Simulation summary

## kesterite Cu₂ZnSnSe₄, Sb(Cu) center (site 1 of 2), 1 out of 8
vdW-DF3-opt1 results
remark: doubtful: it includes the strain energy of another functional's geometry
substitution energy: 2.07 eV

## SrCaScCuO₆ [F-43m, #216]
LDA+U results
remark: doubtful: the cell and its end members may not have kept one structure
energy of mixing from Sr2ScCuO6 and Ca2ScCuO6 in the Fm-3m structure: 3.345 meV/atom

## Sr3CaPtO6 [R-3c], holes
HSE06+SOC results
remark: The holes are so heavy that they may hop rather than move in bands, which the calculation assumes
highest power factor over relaxation time (300 K): 6.0 ×10¹⁰ W/(m K² s)
highest power factor over relaxation time (600 K): 5.1 ×10¹⁰ W/(m K² s)
highest power factor over relaxation time (900 K): 4.4 ×10¹⁰ W/(m K² s)

## Ba₂RhPt₃Sb₄ [P-4m2, #115]
r2SCAN results
permittivity at 633 nm (ε1): -1.3
permittivity at 633 nm (ε2): 11

## B4 MgO
r²SCAN shifted to the HSE06 gap results
onset of direct absorption at 1 per μm: 5.20 eV
calculated onset above band gap: 0.04 eV
onset of direct absorption at 10 per μm: 5.84 eV
direct absorption at 589 nm: 0.00 per μm
efficiency of an ideal solar cell 0.5 μm thick by direct absorption: 0.0 %

## Sm₆MoO₁₂ [R-3, #148], temperature: 300
Boltzmann equation in PET-OMat, on a structure that the potential relaxed and DFT didn't results
mean lattice thermal conductivity at 300 K by the Boltzmann equation in a learned potential: 2.87 W/(m K)
lattice thermal conductivity in its best direction at 300 K by the Boltzmann equation in a learned potential: 3.08 W/(m K)
lattice thermal conductivity in its worst direction at 300 K by the Boltzmann equation in a learned potential: 2.76 W/(m K)
ratio of the best direction's lattice thermal conductivity to the worst's at 300 K by the Boltzmann equation in a learned potential: 1.12
mean lattice thermal conductivity with one isotope of each element at 300 K by the Boltzmann equation in a learned potential: 2.88 W/(m K)
mean width of the phonons, as a share of their frequency, at 300 K by the Boltzmann equation in a learned potential: 3.22 %

## Ta₂B₀.₂₅Co₀.₇₅ [I4/mcm, #140], randomly substituted solid solution
r2SCAN results
mean nearest neighbour distances (Ta–B): 2.53 Å
mean nearest neighbour distances (Ta–Co): 2.59 Å
mean nearest neighbour distances (B–B): 2.84 Å
mean nearest neighbour distances (B–Co): 2.41 Å
mean nearest neighbour distances (Co–Co): 2.45 Å

## KCd(CO₃)F [P-6c2, #188]
r2SCAN results
energy above hull: 0.0 meV/atom
cohesive energy: 4.64 eV/atom
density: 3.78 g/cm³

## Ta2Nb3 [Fmmm]
MS2 results
net magnetic moment: 0.00 μB/atom

## MnFeO₃ [R3, #146]
SevenNet-0 (machine-learned potential) results
shear modulus (Hill average): 45.05 GPa
Young's modulus (Hill average): 119.6 GPa
elastic constant C11: 178.3 GPa
elastic constant C12: 91.92 GPa
elastic constant C13: 77.76 GPa
elastic constant C33: 189.2 GPa

## Mg2AgSb [Fm-3m]
PBEsol results
bulk modulus: 57 GPa

## CoCr₂Ti₃(PO₄)₆ [P1, #1]
r²SCAN+U results
site moments (Co): 2.61 μB

## MnCrNbO₆ [P4₂nm, #102]
r²SCAN+U results
nearest neighbours (Mn–O): 1.89 Å
nearest neighbours (Cr–O): 1.95 Å
nearest neighbours (Nb–O): 1.95 Å

## CoPt₂ [Immm, #71]
r2SCAN results
reflectance (450 nm): 64 %
reflectance (550 nm): 67 %
reflectance (633 nm): 71 %
reflectance (650 nm): 72 %

## LiAg₂IrCl₈ [P2/m, #10]
r²SCAN+rVV10 results
largest spin moment within a sphere: 0.27 μB

## Nb₄Mo [I4/m, #87], +1% biaxial strain in (001), no Poisson relaxation
HSEsol results
calculated band gap: 0.00 eV

## Ca₉Pd [P-31m, #162]
r2SCAN results
calculated band gap: 0.00 eV

## CuMnBr5 [C2/c]
r²SCAN+U+rVV10 results
field gradient Vzz (Cu): -10.2 ×10²¹ V/m²
field gradient's asymmetry (Cu): 0.00
quadrupole coupling size (Cu): 54.4 MHz
highest NQR line (Cu): 27.2 MHz
field gradient Vzz (Mn): 1.42 ×10²¹ V/m²
field gradient's asymmetry (Mn): 0.85

## 8H-SiC
DD-RSH-CAM results
calculated excess of the least direct gap over the band gap by DD-RSH-CAM: 1.20 eV

## SrMnCl5 [C2/c]
r²SCAN+U+rVV10 results
electrons per atom (filled shells, Mn 3d): 5.1
band centre from the valence band top (filled shells, Mn 3d): -3.46 eV
electrons per atom (filled shells, Cl 3p): 5.6
band centre from the valence band top (filled shells, Cl 3p): -1.78 eV

## Cd₂HfO₄ [C2/m, #12], +2.25% biaxial strain in (001), no Poisson relaxation
HSE06 results
lowest optical phonon at the zone centre (negative if imaginary): 61.77 cm⁻¹

## CsAs4F13 [I-4]
r2SCAN results
mean phonon frequency (Cs): 56 cm-1
mean phonon frequency (As): 218 cm-1
mean phonon frequency (F): 283 cm-1

## Hf₃ZrO₈ [I-42m, #121], Zrᵢ center
HSE06 results
remark: further charges may be stable
transition level above valence band (+1/0): 4.57 eV
transition level below conduction band (+1/0): 1.61 eV

## CaY₃Zr₂N₆ [C2/m, #12]
r2SCAN results
permittivity at 633 nm (ε1): 5.1
permittivity at 633 nm (ε2): 0.55

## BaGd₂ZnO₅ [Pnma, #62]
r²SCAN+D3 results
lattice constant a: 12.423 Å
lattice constant b: 5.749 Å
lattice constant c: 7.118 Å
expt.: a = 12.497, b = 5.776, c = 7.16 Å (diffraction, on the paper's own axes)

## TiMoGe₂Si₂ [Amm2, #38], +1% [001] uniaxial strain
HSE06 results
volume: 14.5 Å³/atom

## Au₅Sn₂Sb₂ [C2/m, #12]
r²SCAN+rVV10 results
mean Bader charge (Au): -0.53 e
mean Bader charge (Sn): 0.77 e
mean Bader charge (Sb): 0.56 e

## Ag₂Au₂Al [C2/m, #12]
PET-OMAD-S (machine-learned potential) results
bulk modulus: 124 GPa

## Sr₂SiSe₂S₂ [P2₁/m, #11]
r²SCAN+rVV10 results
mean electron effective mass: 0.85 m_e

## Rb₅O₂Cl [I4/mcm, #140]
r²SCAN+rVV10 shifted to the HSE06 gap results
calculated onset above band gap: 0.13 eV
onset of direct absorption at 10 per μm: 3.42 eV
direct absorption at 589 nm: 0.00 per μm
efficiency of an ideal solar cell 0.5 μm thick by direct absorption: 12.0 %

## Sr₂BiO₄ [Pbam, #55]
r2SCAN results
elastic constant (C11): 181 GPa
elastic constant (C12): 68.9 GPa
elastic constant (C13): 59.1 GPa
elastic constant (C22): 128 GPa
elastic constant (C23): 74.5 GPa
elastic constant (C33): 191 GPa

## clinoenstatite (MgSiO3) [P21/c], interstitial Mg
r²SCAN with HSE06 band edges results
remark: further charges may be stable
zero phonon line (hole capture at charge 0): 4.76 eV
relaxation energy (hole capture at charge 0): 2.72 eV
emission peak if radiative (hole capture at charge 0): 2.05 eV
emission width at 300 K (hole capture at charge 0): 1.06 eV